First-principles data

- Ga2AgTa [P4/mmm, tetragonal], keeping the TaCuGa2 lattice: GGA-PBEsol elastic stiffness c13 166.7 GPa, elastic stiffness c33 309.5 GPa, elastic stiffness c44 91.34 GPa, ν (Hill average) 0.331, polycrystalline longitudinal elastic wave velocity v_l 5.301 km/s, aggregate shear-wave velocity V_S 2.663 km/s
- FeH2C8O8F12 [P-1, triclinic]: HSE06 computed energy gap 3.91 eV
- In3AgNa2 [Pmm2, orthorhombic], (100) surface plane: RPBE (remark: on the first side of (100), next to In and Na) RPBE activation energy for N2* dissociation 4.00 eV, activation barrier E_a for dissociating gaseous N2 on the surface, calculated with the RPBE functional 3.92 eV, final-state energy E_FS for N2 dissociation (adjacent fragments, RPBE) 2.89 eV, transition-state energy E_TS for dissociative adsorption of N2 with the RPBE functional 3.924 eV
- HfMg2O4 [C2/m, monoclinic], Cl_O center, 4i position, fractional coordinates 0.45, 0, 0.21: r2SCAN with HSE06 band edges (remark: further charges may be stable) emission FWHM at 300 K for hole capture in charge state 0 0.76 eV
- GaNaCs2Cl6 [P-3m1, trigonal]: r2SCAN+rVV10 ΔE_hull 21 meV/atom, cohesive energy 3.34 eV atom⁻¹, crystal density 3.36 g/cm^3
- Al2Au4AgY [R-3m, rhombohedral]: r²SCAN N(E_F) with SOC 0.37 per eV per atom
- Sn6NiHo2 [Cmmm, orthorhombic]: r²SCAN elastic stiffness C44 41.2 GPa, elastic stiffness C55 61.5 GPa, elastic stiffness C66 45.9 GPa
- C10H18O6 [P2_1/c, monoclinic]: r2SCAN+rVV10 electron density-of-states effective mass 1.0 m_0, N_c at 300 K 2.7e+19 cm⁻³, energy separation between the two lowest conduction bands 0.41 eV, hole effective mass m_h* 2.1 m_0, hole DOS mass m_dh 2.4 m_0, hole effective density of states (Nv) at 300 K 9.3e+19 cm⁻³
- Sr2CaIn2As4 [C2/m]: r2SCAN+rVV10 shifted to the HSE06 gap refractive index at 589 nm at 8° to the c axis 3.80, refractive index along the b axis at 589 nm 3.60, RI at 589 nm (almost normal to the bc plane) 4.03
- Zn9Cu2Zr3 [Immm, orthorhombic]: r²SCAN optical absorption per unit volume of a small spherical particle in water between 400 and 700 nm 18 μm²/μm³, optical absorption per unit volume of a small spherical particle in water between 700 and 1350 nm 5.5 μm²/μm³
- C3H7CdCl2NO2 [Pna2_1, orthorhombic]: r2SCAN+rVV10 ΔE_hull 87 meV/atom, cohesive energy 4.08 eV atom⁻¹, crystal density 2.67 g/cm^3
- Zn4O3S [I-42m, tetragonal]: r²SCAN elastic shear modulus 39.7 GPa, elastic modulus 108 GPa, Poisson's coefficient ν 0.36, crystal density 5.29 g/cm^3, B 126 GPa, universal anisotropic index 1.5
- GeSi3C3Sn [Cm, monoclinic]: r²SCAN average volume per atom 13.8 Å3/atom
- SnPbSSe [P2/m, monoclinic], -1.5% uniaxial deformation along [100]: HSE06 E_strain 1.776 meV/atom, applied uniaxial stress (σ > 0 for tension) -0.851 GPa
- YFe3 [R-3m]: r²SCAN computed energy gap 0.00 eV
- zinc-blende SiGe [F-43m], B on Si's site next to a vacancy of Si, an ordered alloy: HSE06 (remark: B_Si–v_Si(-3) can rearrange into a lower defect; B_Si–v_Si can rearrange into a lower defect; B_Si(-1) can rearrange into a lower defect) association energy (B_Si′ + V_Si′′ ⇌ (B_Si–V_Si)′′′, positive = bound) -0.41 eV
- Y8Ge3PS4 [R-3m]: r²SCAN phosphorus 3p band centre (filled states only, Fermi level at zero) -3.00 eV, S 3p electron count per atom (filled states) 4.7, sulfur 3p band centre (filled states only, Fermi level at zero) -4.73 eV
- Al3IrCo2 [P4/mmm, tetragonal]: r²SCAN modulus of the Co atomic spin moment with SO coupling 0.64 Bohr magnetons
- Nb2TiSb [Ama2, orthorhombic], Sb-121 Mossbauer data: r²SCAN Sb isomer shift relative to InSb 3.21 mm/s, Sb quadrupole coupling constant -0.29 mm/s, electric field gradient (EFG) V_zz at antimony nuclei 0.67 ×10²¹ V/m², Sb-site field-gradient asymmetry parameter 0.36
- Pd7MnSb2Te2 [I4/mmm, tetragonal]: r²SCAN average Mn Bader charge 0.95 e, average Pd Bader charge -0.31 e, average Sb Bader charge 0.54 e, average Te Bader charge 0.07 e
- AuAsSe [Cm], at 300 K: r2SCAN+rVV10 frequency at which the normalised accumulated lattice thermal conductivity for 100 nm crystallites reaches 50% 53 cm^-1, frequency at which the normalised accumulated lattice thermal conductivity for 100 nm crystallites reaches 90% 86 cm^-1
- YNaCs2I6 [Fm-3m, cubic]: HSE06 computed energy gap 4.14 eV; vs experiment: YNaCs2I6 (P21/c): optical gap 3.65 eV (powder, diffuse reflectance)
- Y6Se3S2 [R-3m]: r2SCAN+rVV10 elastic shear modulus 40.5 GPa, elastic modulus 104 GPa, Poisson's coefficient ν 0.29, crystal density 5.27 g/cm^3, B 81.2 GPa, universal anisotropic index 1.7
- IrBiCaO6 [P-31c, trigonal]: r²SCAN maximum spin moment within an atomic sphere 0.75 Bohr magnetons